{"formula": "MnRhCoSi", "sg": "F-43m, no. 216", "case": "-2% (001) biaxial strain", "xc": "HSE06", "total magnetic moment per atom [Bohr magnetons per atom]": 1.26}
{"formula": "Ba5SSe4", "sg": "Immm", "case": "(100) surface, 6.9 Å film", "xc": "GAM", "remark": "doubtful: it includes the strain energy of another functional's geometry", "surface formation energy [J m-2]": 0.66}
{"formula": "Ca2WO5", "sg": "C2, no. 5", "case": "temp. 600 K", "xc": "r²SCAN", "phononic part of the thermal conductivity for heat flow along the crystallographic a axis [W m-1 K-1]": 3.0, "κ_lat (b axis) [W m-1 K-1]": 2.4, "c-axis lattice thermal conductivity [W m-1 K-1]": 3.1}
{"formula": "Sr3CaO4", "sg": "I4/mmm, no. 139", "xc": "r²SCAN", "total magnetic moment per atom [Bohr magnetons per atom]": 0.00}
{"formula": "C2Cl4N3P", "sg": "Cmcm, no. 63", "case": "-1% uniaxial deformation along [001]", "xc": "r²SCAN+D3(BJ)", "remark": "doubtful", "electron effective mass [mₑ]": 4.11}
{"formula": "SrAu2Ga", "sg": "R-3m", "xc": "r²SCAN", "unscreened intraband plasma energy [eV]": 6.44, "lowest principal unscreened plasma frequency [eV]": 2.79, "lowest bulk plasmon energy [eV]": 8.42, "LSPR quality factor −ε′/ε″ (λ = 633 nm)": 1.0, "solar absorptance at zero transmittance [%]": 33}
{"formula": "Pa2Ru6P", "sg": "Fm-3m, no. 225", "xc": "r²SCAN", "heat of formation [eV/atom]": -0.61}
{"formula": "α-MgH2", "sg": "P42/mnm", "xc": "a fit to the RPA's screening (on r²SCAN's bands)", "inverse screening length [Å⁻¹]": 1.18}
{"formula": "cubic diamond (carbon)", "case": "P_{C}-S_{C} pair", "xc": "r²SCAN", "metastable E(+/0) - E_VBM [eV]": 3.19, "metastable E(0/-) - E_VBM [eV]": 3.42}
{"formula": "Cs2Cd2Te2Se", "sg": "C2/m, no. 12", "xc": "r²SCAN+rVV10 shifted to the HSE06 gap", "computed energy difference ΔE (absorption onset minus band gap) [eV]": 0.08, "photon energy hν at the 10 per micron onset of direct absorption [eV]": 3.12, "direct absorption coefficient at 589 nm [per μm]": 0.00, "η_max of an ideal 0.5 μm thick solar cell (direct transitions only) [%]": 15.2}
{"formula": "Zr7Co2Se2", "sg": "Imm2, no. 44", "xc": "r²SCAN", "DOS at the Fermi level [per eV per atom]": 0.90}
{"formula": "boron sulfide-I", "xc": "PET-MAD (a learned potential that was trained on r²SCAN), at its own relaxed structure and not DFT's", "heat of formation [eV/atom]": -0.50, "measured": "formation enthalpy = -60.4 kcal/mol (298.15 K, crystalline)"}
{"formula": "AgInGeTe4", "sg": "I-4, no. 82", "xc": "r²SCAN+rVV10", "in-plane (ab) electron effective mass [mₑ]": 0.67, "c-axis electron effective mass [mₑ]": 0.43}
{"formula": "Hf4GaN2", "sg": "Cmcm, no. 63", "case": "(130) surface plane", "xc": "the study of adsorption in HSE06 (starting from r²SCAN's structures)", "HSE06-calculated hydrogen adsorption energy ΔE_H [eV]": -1.43}
{"formula": "Pd (111) coating on NaTaO3 (001)", "xc": "r²SCAN+rVV10", "interface spacing [Å]": 1.97}
{"formula": "CaMgCo2Ge2", "sg": "P-3m1", "xc": "r²SCAN with spin–orbit coupling", "orbital moment of Co for a-axis magnetisation [μB]": 0.068}
{"formula": "DyScSb", "sg": "P4/nmm, no. 129", "case": "(001) surface plane, terminated by Dy over Sb", "xc": "r²SCAN+rVV10", "surface formation energy [J m-2]": 1.02}
{"formula": "LiVO2", "sg": "Cm, no. 8", "xc": "r²SCAN+rVV10", "volume [Å³/atom]": 8.4}
{"formula": "NaGeSbO5", "sg": "Pna2_1, no. 33", "xc": "r²SCAN", "c-axis electron effective mass [mₑ]": 0.37, "electron effective mass along [100] [mₑ]": 0.41, "electron effective mass along the b axis [mₑ]": 0.42}
{"formula": "SrAm2(PO4)2", "sg": "R-3m, no. 166", "xc": "r²SCAN", "volume [Å³/atom]": 12.9}
{"formula": "Sm2NiGa9Ge2", "sg": "P4/nmm, no. 129", "xc": "r²SCAN", "reflectivity for light of wavelength 450 nm [%]": 61, "reflectivity for light of wavelength 550 nm [%]": 62, "reflectivity for light of wavelength 633 nm [%]": 64, "reflectivity for light of wavelength 650 nm [%]": 64}
{"formula": "MgCdInBi", "sg": "Pmmm, no. 47", "case": "-0.8% uniaxial deformation along [001]", "xc": "HSE06", "computed band gap Eg [eV]": 0.00}
{"formula": "Ba2CdS2I2", "sg": "I4/mmm, no. 139", "xc": "r²SCAN with spin–orbit coupling", "valence-band spin splitting [meV]": 0.00, "k-linear spin-splitting coefficient of the valence band [eV Å]": 0.00, "energy separation of the spin-split conduction bands [meV]": 0.00, "conduction-band spin-splitting coefficient α [eV Å]": 0.00}
{"formula": "potassium monophosphide", "sg": "P2_12_12_1, no. 19", "xc": "r²SCAN with spin–orbit coupling", "a-axis electrical conductivity per relaxation time σ/τ of the undoped material at 900 K [×10¹⁸ per Ω m s]": 0.0037, "undoped conductivity σ along lattice vector b divided by scattering time τ at 900 K [×10¹⁸ per Ω m s]": 0.00044, "conductivity-to-relaxation-time ratio (undoped, c direction, 900 K) [×10¹⁸ per Ω m s]": 0.00097}
{"formula": "ZrICl2", "sg": "Cmcm, no. 63", "xc": "r²SCAN+rVV10", "electron effective mass mn* (density of states) [mₑ]": 2.6, "conduction band effective density of states Nc at 300 K [cm^-3]": 1e+20, "energy offset of the next same-spin conduction band [eV]": 0.13, "valence-band hole effective mass [mₑ]": 0.18, "hole DOS mass mdh [mₑ]": 3.4, "effective density of states in the valence band at 300 K [cm^-3]": 1.6e+20}
{"formula": "magnesium telluromolybdate", "sg": "P2_12_12, no. 18", "xc": "r²SCAN+rVV10", "G [GPa]": 36.9, "Young's modulus [GPa]": 93.6, "Poisson coefficient": 0.27, "density ρ [g/cc]": 4.91, "bulk modulus [GPa]": 61.1, "universal anisotropy index A^U": 1.3}
{"formula": "BaAu6In4", "sg": "P-6", "xc": "r²SCAN", "heat of formation [eV/atom]": -0.41}
{"formula": "RaCmCl5", "sg": "C2/c, no. 15", "xc": "r²SCAN+rVV10", "remark": "Two compounds that might be among its lowest competing phases, Ra4Cm3Cl16 (structure by analogy, space group R-3, with 46 atoms in its primitive cell) and Ra9Cm6Cl34 (structure by analogy, space group I4/m, with 49 atoms in its primitive cell), went uncalculated, so the energy above the hull may be too low", "energy above the hull (EAH) [meV per atom]": 0.0}
{"formula": "Sc2RuIr", "sg": "Fm-3m, no. 225", "xc": "r²SCAN", "heat of formation [eV/atom]": -0.90}
{"formula": "calcite-type indium borate", "case": "(10-17) surface plane, terminated by half a plane of InO2 over BO, from the bulk band edges", "xc": "r²SCAN", "surface EA [eV]": 3.99}
{"formula": "Pt2SnS3", "sg": "P-3m1, no. 164", "xc": "HSE06", "computed E_gap with SO coupling [eV]": 0.00}
{"formula": "Sr8Ga7", "sg": "P2_13, no. 198", "xc": "r²SCAN", "volume [Å³/atom]": 32.1, "measured": "volume = 32.43 Å³/atom (diffraction)"}